Formula & Symmetry & Case & Theory & Remark & Result & experiment \\
\hline
CaCoSi & P4/nmm & - & r²SCAN+rVV10 & - & volume per atom 18.8 Å³ per atom & - \\
CoNi2Cu & P4/mmm & double counting: fixed, kelvin: 600 & PBEsol+DMFT at 600 K with a fixed double counting, paramagnetic & - & paramagnetic DMFT band gap 0.0 eV; DMFT mass enhancement 1/Z 2.3; γ per formula unit (DMFT) 74.9 mJ/(mol K²); largest screened local moment along one axis from paramagnetic DMFT 1.1 μB; largest equal-time local moment ⟨m_z²⟩^(1/2) from dynamical mean-field theory (DMFT) 1.68 μB & - \\
CuTcOCl$_{3}$ & Pmmn & - & r²SCAN+rVV10 & - & ρ$_{calc}$ 4.26 g/cm³; decomposition energy ΔE$_{d}$ (compound minus competing phases) 87 meV per atom; cohesive energy E$_{c}$ 3.91 eV/atom; density of states at the Fermi level 0.35 per eV per atom & - \\
YPbH$_{2}$ & P6$_{3}$/mmc & - & r2SCAN & - & formation enthalpy -0.49 eV/atom & - \\
Na$_{2}$S$_{2}$O$_{6}$ & P321 & - & r2SCAN & - & ρ$_{calc}$ 2.47 g/cm³; decomposition energy ΔE$_{d}$ (compound minus competing phases) 26 meV per atom; cohesive energy E$_{c}$ 4.23 eV/atom & - \\
Na$_{3}$ScBr$_{6}$ & P$\bar{3}$1c & ion: Cr3+, site: Sc & NEVPT2 & - & energy of the ⁴T2 crystal-field band of trivalent chromium 1.78 eV; Cr³⁺ ⁴T1(F) band energy 2.71 eV & - \\
NbSiAs & P4/nmm & at p = 2 GPa & PBEsol & - & density of electronic states g(E) within roughly 0.2 eV on either side of the Fermi level 0.192 states/eV per atom; intraband plasma frequency ω$_{p}$ (isotropic average) 2.151 eV; Drude plasma frequency for light polarized in the basal plane 2.194 eV; unscreened plasma frequency along c 2.064 eV; directionally averaged resistivity–mean free path product 45.09 10⁻¹⁶ Ω m²; resistivity–mean free path product in the basal plane 42.33 10⁻¹⁶ Ω m² & - \\
ScIrF$_{6}$ & Fm$\bar{3}$m & - & HSE06 & - & calculated smallest direct gap 4.15 eV & - \\
Zr$_{2}$NbIn & P4/mmm & - & r2SCAN & - & volume per atom 21.3 Å³ per atom & - \\
CmBO$_{3}$ & P$\bar{1}$ & - & r2SCAN & - & volume per atom 12.6 Å³ per atom & - \\
AlGaAsP & Pmm2 & under biaxial strain of -2.4% in the (010) plane & r2SCAN & - & largest As–ligand distance in the first coordination shell 2.425 Å; ε$_{zz}$ (z normal to the (010) plane) 1.462 % & - \\
α-SrCr$_{2}$O$_{4}$ & - & - & r²SCAN+U & - & calculated bandgap 3.22 eV & - \\
delafossite AgScO$_{2}$ & - & - & r²SCAN+rVV10 & - & calculated bandgap 2.51 eV & optical gap 3.8 eV (powder, diffuse reflectance) \\
RaBaS2 & R-3m & - & HSE06 & - & calculated smallest direct gap 3.30 eV & - \\
CsZrRh5As2 & P4/mmm & (001) surface & PBE & - & workfunction 1.23 eV & - \\
Sr2Cu3O4Cl2 & I4/mmm & - & HSE06 & - & calculated bandgap 2.46 eV & - \\
ZrWTc$_{2}$ & Fm$\bar{3}$m & - & r²SCAN+rVV10 & - & ρ$_{calc}$ 12.20 g/cm³; decomposition energy ΔE$_{d}$ (compound minus competing phases) -49 meV per atom; cohesive energy E$_{c}$ 7.23 eV/atom; density of states at the Fermi level 0.28 per eV per atom & - \\
BaFe4O7 & P1 & - & r²SCAN+U & - & ρ$_{calc}$ 4.96 g/cm³ & - \\
DyNbRh6 & Fm-3m & - & r2SCAN & 4f moments left out & net spin moment 0.00 Bohr magnetons per atom & - \\
HfMnAs$_{2}$ & Pnnm & - & r2SCAN & - & largest site-resolved magnetic moment 4.06 μB; magnetization 0.63 T; absolute value of the spin polarization at E$_{F}$ 10 %; energy of the lowest non-ferromagnetic order relative to the ferromagnetic state 8 meV per magnetic atom & - \\
B19 WIr & Pmma & +1.5% biaxial strain in the (001) plane & PET-OMat-S (machine-learned potential) & - & E$_{strained}$ − E$_{unstrained}$ 13.33 meV per atom; mean in-plane stress (negative in compression) 9.242 GPa & - \\
MnAgAs & P4/nmm & - & r²SCAN+rVV10 & - & ρ$_{calc}$ 6.96 g/cm³; cohesive energy E$_{c}$ 3.44 eV/atom & - \\
Rb$_{2}$RhF$_{6}$ & P$\bar{3}$m1 & - & r2SCAN & - & ρ$_{calc}$ 4.45 g/cm³; decomposition energy ΔE$_{d}$ (compound minus competing phases) -95 meV per atom; cohesive energy E$_{c}$ 3.82 eV/atom & - \\
K$_{3}$BP$_{2}$ & C2/c & - & HSE06 & - & calculated smallest direct gap 2.59 eV & - \\
CuWMoAl & F$\bar{4}$3m & - & SevenNet-l3i5 (machine-learned potential) & - & C11 179.4 GPa; C12 180.3 GPa; C44 61.25 GPa & - \\
Na$_{2}$Sr(OH)$_{2}$S·6H$_{2}$O & P4mm & gap: HSE06, wavelength: 589, thickness: 500 & an independent-particle absorption spectrum (r²SCAN+rVV10, shifted to HSE06's gap) & - & calculated blueshift of the optical absorption onset from the electronic band gap 0.08 eV; index of refraction at 589 nm 1.66; optical birefringence at 589 nm 0.009 & - \\
Cu$_{3}$Tl$_{2}$Ga$_{10}$ & I4/mmm & - & PBEsol & - & formation enthalpy -0.05 eV/atom & - \\
ScHBrF & Cmc2$_{1}$ & - & HSE06 with spin-orbit coupling & - & spin splitting at the bottom of the conduction band with the HSE06 hybrid functional 0.000 meV; HSE06+SOC band gap 4.35 eV; VBM spin splitting (HSE06) 2 meV; α$_{R}$ (CBM, HSE06) 0.01 eV Å; HSE06 lowest direct band gap minus fundamental band gap, both including spin–orbit coupling 0.04 eV; valence-band-edge valley splitting calculated with HSE06 0.000 meV & - \\
SrCu2O3 & Cmmm & - & rev-vdW-DF2 & - & calculated smallest direct gap 0.29 eV & - \\
Cu$_{3}$Al$_{2}$InO$_{6}$ & C2/m & - & PBEsol & - & volume per atom 11.1 Å³ per atom & - \\
WMoSe$_{2}$Te$_{2}$ & P3m1 & under biaxial strain of -0.5% in the (0001) plane & optB88-vdW & - & directionally averaged hole effective mass (harmonic mean) 1.109 m0; E$_{strained}$ − E$_{unstrained}$ 0.755 meV per atom; mean in-plane stress (negative in compression) -1.002 GPa & - \\
GaCrO$_{3}$ & Pnma & - & r²SCAN+U & - & net spin moment 0.00 Bohr magnetons per atom & - \\